Calculated properties

Sc3Rh3GeAs2 (P-62m) | r2SCAN (remark: metallic, and in good metals electrons carry most of the heat) | ratio of bulk to shear moduli (K/G): 2.41 | longitudinal wave velocity: 5.70 km/s | speed of sound (transverse waves): 2.94 km/s | average sound velocity: 3.30 km/s | Debye temperature T_D: 387 K | amorphous limit of the lattice thermal conductivity: 1.0 W m⁻¹ K⁻¹
hexagonal Sm(0001)/cubic HfPdSn(110) interface | r2SCAN+rVV10 (remark: this method failed a lab check: work of separation) | separation work: 2.94 J/m2
AgCuZrTe3 (C2/m, monoclinic), holes | r2SCAN with spin–orbit coupling (remark: The undoped crystal's own electrons and holes change the coefficient by 10 μV/K or more up to 10¹⁸ per cm³ at 300 K, up to 10¹⁹ at 600 K and up to 10²⁰ at 900 K, and the second set's often at heavier doping and lower temperature too. Those values hang on the gap, and on giving electrons and holes the same relaxation time. r2SCAN usually makes a gap too narrow. HSE06 gives these bands a gap of 0.54 eV) | Seebeck coefficient S at T = 600 K and doping concentration 1e+18 cm⁻³: 61 uV/K | Seebeck coefficient S at T = 600 K and doping concentration 1e+19 cm⁻³: 204 uV/K | Seebeck coefficient S at T = 600 K and doping concentration 1e+20 cm⁻³: 159 uV/K | Seebeck coefficient S at T = 600 K and doping concentration 1e+21 cm⁻³: 67 uV/K
Ruddlesden–Popper antiperovskite Li7O2Br3 | r2SCAN | V_zz at the O nucleus: -0.30 ×10²¹ V/m² | EFG asymmetry parameter η at the O site: 0.00 | O NQCC (absolute value): 0.187 MHz | highest O NQR frequency: 0.056 MHz
BeCu2PbTe4 (I-4, tetragonal) | PET-MAD-S 1.6 (machine-learned potential) | lowest Γ-point phonon frequency excluding acoustic modes (imaginary reported as negative): 52.19 cm⁻¹
Rb2BaZn2S4 (P-1, triclinic), P-1 ordering, 50% unlike pairs | r2SCAN | cell volume per atom: 28 Å³ per atom
CaWF6 (Fm-3m, cubic) | PET-MAD-S 1.6 (machine-learned potential) | formation energy per atom: -3.1 eV atom⁻¹
Ag2AlBS4 (I-4), +0.75% biaxial strain in the (001) plane | r2SCAN | static dielectric constant: 9
Ag2HfCl6 (R-3) | r2SCAN+D3(BJ) | θ_D from elastic constants: 150.0 K
Ba2TiO4 (P21/c) | r2SCAN | formation energy per atom: -3.3 eV atom⁻¹; vs observed: formation enthalpy -2233.4 kJ/mol, or -3.3068 eV/atom (monoclinic, 298 K)
TiNb2Ga (P42/mmc) | PBEsol | theoretical energy gap: 0.0 eV
Zr0.57Mg0.29La0.14O1.64 glass | r2SCAN+rVV10 (remark: a learned potential made the glass) | dielectric constant (electronic part): 4.18 | ε(0): 21.5
LaPtSn3 (Cmmm, orthorhombic) | r2SCAN | La 5d PDOS at E_F (states/eV/La atom): 0.46 | La 4f PDOS at E_F (states/eV/La atom): 0.077 | Pt 5d PDOS at E_F (states/eV/Pt atom): 0.14 | Sn 5s PDOS at E_F (states/eV/Sn atom): 0.034 | Sn 5p PDOS at E_F (states/eV/Sn atom): 0.16
TiTa2O7 (P2_1/c, monoclinic) | r2SCAN+rVV10 | magnetization M: 0.0 μB per atom
α-Zn2V2O7 (C2/c) | r2SCAN, Reuss's bound at 300 K | r2SCAN-calculated K_Reuss at room temperature: 52.0 GPa; vs observed: bulk modulus 58 GPa (powder, synchrotron XRD under pressure)
rubidium gadolinium bis(molybdate) (P-3m1, trigonal) | r2SCAN | d_NN(Mo–O): 1.72 Å | d_NN(Gd–O): 2.28 Å | d_NN(Rb–O): 3.03 Å
Ca2FeReO6 (P2_1/c, monoclinic) | r2SCAN | Fe atomic magnetic moment μ(Fe): 3.73 μB | Re atomic magnetic moment μ(Re): -0.70 μB; vs observed: ordered moment 4 μB (for Fe, give or take 0.2, in one of two coexisting monoclinic phases, at 2 K, by neutron diffraction, on a powder), ordered moment -0.81 μB (monoclinic double perovskite, low-temperature phase 1, for Re, 2 K, neutron powder diffraction)
TiNiSi (P-62m, hexagonal) | SevenNet-0 (machine-learned potential) (remark: without LO-TO splitting) | top zone-centre optical mode: 392 cm⁻¹
ZnIn2SnP4 (I-42m) | r2SCAN | frequency of the highest polar LO mode: 348 cm⁻¹
MnRuRhGa (R3m, rhombohedral) | PBEsol | a: 4.203 Å | lattice parameter c: 10.29 Å | volumetric mass density: 10.40 g/cc | avg. NN distance r_NN: 2.564 Å | shortest Ru–neighbor distance in the first coordination shell: 2.557 Å | longest Ru–X distance (X = first-shell neighbor): 2.580 Å
KLaS2 (R-3m), at 300 K | r2SCAN+rVV10 | intragrain lattice thermal conductivity along a for a grain size of 100 nm: 3.9 W m⁻¹ K⁻¹ | b-axis lattice thermal conductivity of a single 100 nm grain: 3.9 W m⁻¹ K⁻¹ | intragrain lattice thermal conductivity along c for a grain size of 100 nm: 1.4 W m⁻¹ K⁻¹
L21 Pd2MnAl | r2SCAN | volumetric mass density: 8.41 g/cc | E_hull (compound itself excluded from the hull): 17 meV atom⁻¹ | cohesion energy: 4.47 eV atom⁻¹ | N(E_F): 0.41 per eV per atom
Tl3S2 (Pm), (20-1) surface | r2SCAN+rVV10 | surface energy σ: 0.3 J/m2
Y3Zn2 (P4/mbm) | r2SCAN | Y 4d PDOS at E_F (states/eV/Y atom): 0.66 | Zn 3d PDOS at E_F (states/eV/Zn atom): 0.008